Calculations on NiAs-type PtSn (space group P63/mmc) with PBEsol yield an atomic volume of 20.0 Å³/atom. As measured, it has a volume of 19.81 Å³/atom (diffraction). With r2SCAN, we obtain for W6MoCr (space group P4/mmm) a W 5d contribution to N(EF) in states per eV per W atom of 0.35, a Mo 4d contribution to N(EF) in states per eV per Mo atom of 0.48 and a Cr 3d contribution to N(EF) in states per eV per Cr atom of 0.87. Calculations on LiRuO₃ (space group #14) with PBEsol (remark: doubtful: the gap is so narrow that the bands may be crossed or inverted) yield a theoretical minimum direct energy gap of 0.099 eV. With HSEsol, we obtain for the (010) surface of Sc6GeTe5 (space group C2/m) (12.2 Å film) (remark: doubtful: it includes the strain energy of another functional's geometry) a surface energy per unit area of 0.71 J/m².